DFT-r2SCAN gives Bi2HgNb5Ta10 [P4/mmm] an atomic volume of 20.1 Å³ per atom.
DFT-HSE06 gives IrMgO6Sm2 [P2_1/c] (remark: 4f levels left out) a calculated minimum direct band gap of 1.52 eV.
DFT-HSE06 gives Au4BiInSb2 [I4/mmm] a calculated band gap including spin-orbit coupling of 0.00 eV.
r²SCAN+D3(BJ) gives Ba2Na2O2S4U [P-1] an atomic volume of 22.9 Å³ per atom. When it is measured, the volume is 22.92 Å³/atom (100 K, diffraction).
DFT-r2SCAN gives CoSc4Zr [P4/mmm] an atomic volume of 21.8 Å³ per atom.
DFT-r2SCAN predicts that TiPd6Au [P4/mmm] has a calculated VBM–CBM gap of 0.00 eV.
DFT-HSE06 predicts that F2NaSe2V [P2_1] has a calculated VBM–CBM gap of 0.00 eV.
DFT-HSE06 predicts that F5Fe2O2 [Imma] has a calculated minimum direct band gap of 0.85 eV.